Laboratory data

## V2CoH4C4N2O6 (Pnna, Z = 4, 163 K, diffraction)
Measured results
volume of the conventional unit cell: 886 Å³

## ThBi (Pm-3m, 2 atoms per cell, quoted from Borzone et al.)
Measured results
volume of the conventional unit cell: 60 Å³

## Fe2H4O2F5 (Imma, Z = 4, diffraction)
Measured results
volume of the conventional unit cell: 539 Å³

## Na2UF6 (P3, 18 atoms per cell, diffraction)
Measured results
volume of the conventional unit cell: 234 Å³

## VCuSe2O7 (P21/c, 44 atoms per cell, diffraction)
Measured results
volume of the conventional unit cell: 588 Å³

## MnH8C5NCl3O (P21/c, 76 atoms per cell, 153 K, diffraction)
Measured results
volume of the conventional unit cell: 957 Å³

## TmSnPd2 (Fm-3m, Z = 4, diffraction)
Measured results
volume of the conventional unit cell: 306 Å³

## C10H14B2Cl4N2O4Pt (P-1, Z = 1, 293 K, diffraction)
Measured results
volume of the conventional unit cell: 442 Å³

## YC2 (I4/mmm, 6 atoms per cell, diffraction)
Measured results
volume of the conventional unit cell: 83 Å³

## ErAs (NaCl type, Fm-3m, 8 atoms per cell)
Measured results
volume of the conventional unit cell: 189 Å³

## Mn3Al2Ge3O12 (garnet, Ia-3d, 160 atoms per cell, X-ray diffraction)
Measured results
volume of the conventional unit cell: 1680 Å³

## La4Mg7Ge6 (C2/m, 34 atoms per cell, 296 K, diffraction)
Measured results
volume of the conventional unit cell: 808 Å³

## SiO2 (β-quartz (high temperature), P6222, Z = 3, high-temperature phase)
Measured results
volume of the conventional unit cell: 118 Å³

## CaCeC2O6F (C2/c, Z = 12, diffraction)
Measured results
volume of the conventional unit cell: 1600 Å³

## GaSe (γ, R3m, hexagonal axes, 12 atoms per cell)
Measured results
volume of the conventional unit cell: 292 Å³

## BaTm2NiO5 (Pnma, Z = 4, diffraction)
Measured results
volume of the conventional unit cell: 482 Å³